Computed values

At the r2SCAN meta-GGA level, Hf4Co2NiPd in Pmm2 ((2,2) superlattice) shows a density of electronic states g(E) within roughly 0.4 eV on either side of the Fermi level of 0.700 states/eV per atom.
At the r2SCAN meta-GGA level, Mg2NiN2 in C2/m (+3% isotropic strain within the (001) plane) shows a calculated energy gap of 0.0 eV.
According to r2SCAN meta-GGA, the Pb2UTeO8(010) surface in P21/c (terminated by O over Pb) has a surface energy per unit area of 0.8 J/m2.
At the r2SCAN meta-GGA level, RuPtGa2 in P4/mmm shows an ε2^inter(0.5 eV) of 21, an ε2^inter(0.75 eV) of 14, an ε2^inter(1 eV) of 19, an ε2^inter(1.25 eV) of 19, an ε2^inter(1.5 eV) of 20 and an ε2^inter(2 eV) of 16.
At the r2SCAN meta-GGA level, SrAu2ZnGa2 in P-3m1 shows a bulk modulus of 75 GPa.
At the r2SCAN+rVV10 shifted to the HSE06 gap level, C36H36N2Si2 in P-1 shows a calculated absorption onset relative to the band gap of 0.03 eV, a direct-transition absorption coefficient α(589 nm) of 0.00 per μm and an ideal solar cell efficiency for a 0.5 μm thick absorber with direct absorption only of 15.4 %.
According to r2SCAN+rVV10, NpSe in Fm-3m has an atomisation energy per atom of 5.51 eV atom⁻¹, a D_calc of 10.31 g/cm^3 and a formation energy per atom including spin-orbit coupling of -1.601 eV atom⁻¹.
At the r2SCAN+SOC level, SrPdGa in P-6m2 shows a volume of 25 Å^3/atom.
According to r2SCAN meta-GGA, Ba2Pd6SnSi in C2/m has a closest Pd–Si contact distance of 2.39 angstrom, a closest Pd–Sn contact distance of 2.67 angstrom and a closest Ba–Pd contact distance of 3.21 angstrom.
According to QSGW, wurtzite BN (-4.5% strain applied along the [11-20] axis) has a calculated smallest valence-to-conduction band gap at the same k-point of 10.49 eV. As measured, BN (hexagonal (layered), P63/mmc) has a smallest direct gap of 6.42 eV (film, 300 K, photocurrent excitation spectroscopy).
At the r2SCAN meta-GGA level, Fe2Zn in Cmcm shows an unscreened Drude plasma energy of 5.99 eV, a lowest unscreened intraband plasma energy over electric-field directions of 5.62 eV, a lowest plasmon frequency of 15.30 eV, a LSPR quality factor −ε′/ε″ (λ = 633 nm) of 0.24, a solar-weighted absorptance of an optically thick sample of 37 % and a visible light transmittance of a 10 nm film of 26 %.
According to r2SCAN meta-GGA, RhPt12Sn3 in P4/mmm has a Sn 5p electron count per atom (filled states) of 2.5 and an occupied Sn 5p band centre relative to EF of -5.38 eV.